Calculated properties

UIrSi (Pnma), 193Ir Mössbauer spectrum / r²SCAN / isomer shift against Ir metal (Ir) 1.26 mm/s
YBiO3 (Pnma, No. 62) / r²SCAN / highest phonon frequency 610 cm-1 / highest longitudinal phonon frequency at gamma 610 cm-1 / mean phonon frequency 269 cm-1 / Debye temperature of the mean phonon frequency 516 K / widest phonon gap 9 cm-1 / zero point energy 50.0 meV/atom
LaRu2AlC (Cmcm) / r²SCAN / interband ε2 (0.5 eV) 46 / interband ε2 (0.75 eV) 31 / interband ε2 (1 eV) 35 / interband ε2 (1.25 eV) 32 / interband ε2 (1.5 eV) 25 / interband ε2 (2 eV) 20
BaCa2Mg2In2 (R-3m, No. 166) / MACE-MPA-0 (machine-learned potential) / elastic constant C44 18.39 GPa / Poisson's ratio (Hill average) 0.219 / longitudinal speed of sound in a polycrystal 3.671 km/s / transverse speed of sound in a polycrystal 2.202 km/s / elastic Debye temperature 226.7 K
ordered Sr2.5Ca0.5AlO4F (Fmm2, No. 42) / r²SCAN / largest Pockels coefficient 0.72 pm/V / largest n3r 4.09 pm/V / largest n3r over the permittivity along the field 0.25 pm/V
PtAlSi (F-43m, No. 216) / HSE / lowest optical phonon at the zone centre (negative if imaginary) 246.0 cm⁻¹
tetragonal bismuthyl bromide / r²SCAN / lowest optical phonon at the zone centre (negative if imaginary) 53.49 cm⁻¹
Ba3SnO4 (Pmn21) / r²SCAN / mean electronic permittivity 4.57
ordered CdSe0.5S0.5 (P3m1, No. 156) / r2SCAN+rVV10 shifted to the HSE06 gap / refractive index at 589 nm (across c) 2.57 / refractive index at 589 nm (along c) 2.67 [experiment: CdSe0.5S0.5 (alloy, P63mc): refractive index = 2.35 (film, transmission)]
Rb8K6Si4Te3F24 (R-3m, No. 166) / r²SCAN / volume 22 Å³/atom
Y5MgAl4 (P4/mmm, No. 123) / r²SCAN / mean Bader charge (Y) 1.30 e / mean Bader charge (Mg) -0.50 e / mean Bader charge (Al) -1.49 e
Ca2Co3Rh2B4 (Fmmm, No. 69) / r²SCAN / electrons per atom (filled shells, Co 3d) 7.9 / band centre from the Fermi level (filled shells, Co 3d) -1.85 eV / electrons per atom (filled shells, Rh 4d) 8.3 / band centre from the Fermi level (filled shells, Rh 4d) -2.89 eV / electrons per atom (filled shells, B 2p) 2.6 / band centre from the Fermi level (filled shells, B 2p) -3.38 eV
Pr2(HPO3)3·H2O (P2_1/c, No. 14), substitutional Ca on the Pr site, site 4e at 0.09 0.21 0.46 / r2SCAN with HSE06 band edges (remark: further charges may be stable; 4f levels left out) / transition level above valence band (0/-1) 1.77 eV / transition level below conduction band (0/-1) 5.66 eV
Zn2Ge2AsP3 (C2) / r²SCAN / energy above hull 4 meV/atom / cohesive energy 3.24 eV/atom / density 4.49 g/cm³
Ba2MgP2 (Cmc21) / r2SCAN and r2SCAN+rVV10 / largest Pockels coefficient 4.53 pm/V / largest n3r 99.4 pm/V / largest n3r over the permittivity along the field 6.41 pm/V
CsIBr2 (cesium dibromoiodate(I)) (R-3m, No. 166) / AM05 / lowest optical phonon at the zone centre (negative if imaginary) 29.72 cm⁻¹
Ba7Ca8SnO16 (Pm, No. 6) / r2SCAN0 / magnetic moment 0.0 μB/atom
ordered W0.5Mo0.5Te2 (Cmm2, No. 35) / r²SCAN / powder d 6.34 pm/V / largest d with pump and harmonic polarised alike 9.73 pm/V / Miller ratio 0.003 pm/V
CsRe(H3PO4)(HPO4)2 (P-1, No. 2) / r²SCAN / shear modulus 10.7 GPa / Young's modulus 27.7 GPa / Poisson ratio 0.29 / density 3.62 g/cm³ / hydrostatic bulk modulus 20.6 GPa / universal anisotropy index 1.7
TiSi (titanium monosilicide) (Cmmm, No. 65), +1% uniaxial strain along [001] / GGA-PBEsol / lowest optical phonon at the zone centre (negative if imaginary) 148.4 cm⁻¹
TlLaGeSe4 (Pbca, No. 61), substitutional Zr on the La site / HSE / transition level above valence band (+1/0) 1.52 eV / transition level below conduction band (+1/0) 0.47 eV / transition level above valence band (0/-1) 1.66 eV / transition level below conduction band (0/-1) 0.33 eV
Sr2MgZn4Ge3 (P-4m2, No. 115) / r²SCAN / shear modulus 41.5 GPa / Young's modulus 101 GPa / Poisson ratio 0.22 / density 5.48 g/cm³ / hydrostatic bulk modulus 59.5 GPa / universal anisotropy index 0.01
Ca2PdSi (R3m, No. 160) / r2SCAN+rVV10 / permittivity at 633 nm (ε1) -5.9 / permittivity at 633 nm (ε2) 5.3
Mg2ZnS3 (Cc, No. 9), electron carriers / r2SCAN with spin–orbit coupling / highest power factor over relaxation time (with a coefficient of at least 100 microvolt per K, 300 K) 2.1 ×10¹⁰ W/(m K² s) / highest power factor over relaxation time (with a coefficient of at least 100 microvolt per K, 600 K) 5.8 ×10¹⁰ W/(m K² s) / highest power factor over relaxation time (with a coefficient of at least 100 microvolt per K, 900 K) 27 ×10¹⁰ W/(m K² s)